DFT results

Bi3Ga5O12 (space group Ia-3d, cubic), Bi antisite on the Ga site (Bi_{Ga}), site 16a at 0 0 0 by r²SCAN with HSE06 band edges (remark: further charges may be stable) => (0/2+) level relative to the valence band maximum 1.45 eV, (0/2+) level's depth below the conduction band minimum 2.96 eV
InGaP (89.2% In) (space group F-43m, cubic), random-alloy phase by HSE06 => theoretical energy gap 1.52 eV
Ba2Rh3IrGe4 (space group P-4m2, tetragonal) by r2SCAN => ΔH_f -0.80 eV per atom
cubic CdMn7O12 by HSE06 => maximum absolute site-projected moment within Mn spheres 3.42 μB
PbTa2O6 (space group C2/m) by vdW-DF2 => lowest optical-branch frequency at the BZ center (negative for an imaginary mode) 49.25 cm-1
Sr3Bi2V3O14 (space group P-1, triclinic) by r2SCAN => N_4d(E_F) of Sr in states/(eV·Sr atom) 0.013, N_6s(E_F) of Bi in states/(eV·Bi atom) 0.42, N_6p(E_F) of Bi in states/(eV·Bi atom) 0.13, N_3d(E_F) of V in states/(eV·V atom) 0.034, N_2p(E_F) of O in states/(eV·O atom) 0.23
Al5O8 (space group P63mc) by r2SCAN => Drude plasma energy ħΩ_p 0.85 eV, Fermi velocity v_F (rms) 0.84 ×10⁵ m/s, ρλ 65.8 ×10⁻¹⁶ Ω m², ω_p,min 0.60 eV, maximum plasma frequency 0.95 eV, ρλ product along the best axis 53.9 ×10⁻¹⁶ Ω m²
NaOsO3 (space group Pnma) by r2SCAN => elastic shear modulus 99.1 GPa, Young's modulus E 248 GPa, transverse contraction ratio 0.25, density ρ 8.03 g/cc, bulk modulus under hydrostatic loading 167 GPa, universal anisotropy index A^U 0.74; vs observed: bulk modulus = 152 GPa (orthorhombic perovskite, synchrotron XRD compression to 41 GPa)
Bi2Cu2O2TeSe (space group P4mm, tetragonal) by r2SCAN (remark: signs depend on the cell's orientation) => e15 component of the piezoelectric stress tensor 0.22 C/m2, e31 component of the piezoelectric stress tensor 0.43 C/m2, e33 component of the piezoelectric stress tensor 0.78 C/m2
rocksalt chromium(III) nitride by TM (remark: not the ground state) => ΔH_f -0.51 eV per atom; vs observed: formation enthalpy = -28.26 kcal/mol (298 K)
Y2ScAlC (space group P4/mmm, tetragonal) by r2SCAN => maximum ρλ over the transport axes 204 ×10⁻¹⁶ Ω m²
indium arsenide (110) [F-43m]/CdZnTe2 (112) [P-4m2] [zincblende (110)] heterointerface by r²SCAN+rVV10 (remark: not checked against measurements) => valence band offset of InAs with respect to CdZnTe2 -0.03 eV, conduction band offset of InAs with respect to CdZnTe2 -1.12 eV
Pd2RhTe6 (space group P-31m) by r²SCAN+rVV10 => shortest Rh–Te bond length 2.65 Å, shortest Pd–Te bond length 2.71 Å
YRh3 (space group P6_3/mmc, hexagonal), (11-24) facet by r2SCAN => surface formation energy 1.98 J m-2
C10H8Cl2F2N2Pt (space group P-1, triclinic), at 1.5 GPa by PET-OMAD-S+D3(BJ) (machine-learned potential) (remark: without LO-TO splitting) => highest optical phonon frequency at Γ 3138 cm-1
ordered LiMg0.4Cd0.4Zn0.2TeBr (space group Pmn2_1, orthorhombic), (110) facet by r2SCAN => surface formation energy 0.27 J m-2
CaAl3 (space group R-3m, rhombohedral) by r2SCAN => average net Bader charge per Ca atom 1.29 e, average net Bader charge per Al atom -0.43 e
HgInPSe (space group R3m, rhombohedral) by r²SCAN+rVV10 => P 3p-band center vs. VBM (occupied states) -2.70 eV, selenium 4p occupation number per atom 4.9, Se 4p-band center vs. VBM (occupied states) -2.50 eV
Zr2CoSn2 (space group C2/m, monoclinic) by r2SCAN => elastic tensor component C44 86.8 GPa, elastic tensor component C55 50.6 GPa, elastic tensor component C66 58.0 GPa, elastic tensor component C15 0.9 GPa, elastic tensor component C25 6.1 GPa, elastic tensor component C35 3.9 GPa
CsHP2O6 (space group P-1, triclinic) by r2SCAN => oxygen 2p occupation number per atom 5.0, O 2p-band center vs. VBM (occupied states) -2.73 eV
3R-calcium disilicide (space group R-3m, rhombohedral) by rev-vdW-DF2 => ΔH_f -0.42 eV per atom; vs observed: CaSi2 (6-layer polytype, R-3m): formation enthalpy = -113.4 kJ/mol (powder, 298 K, Knudsen effusion mass spectrometry and microbalance)
KTlSiTe2S (space group C2/m) by r²SCAN+rVV10 shifted to the HSE06 gap => refractive index extrapolated to infinite wavelength 2.58, high-frequency dielectric constant ε_∞ 6.65, real part of the complex refractive index at 589 nm 2.94, long-wavelength birefringence 0.150, refractive-index anisotropy at 589 nm 0.122, direct absorption onset at α = 1 μm⁻¹ 2.25 eV
chalcopyrite CuGaTe2 (space group I-42d), temperature: 300, bands: hse06, carriers: electrons, doping: 19 by phonons at Γ and the response to a field (r²SCAN+rVV10) => static dielectric constant ε_s (AMSET input) 13.3, effective polar optical phonon energy 25 meV
ordered Ga0.625Al0.375Sb0.625As0.375 (space group Pm, monoclinic) by PBEsol => volume 26.8 Å³ per atom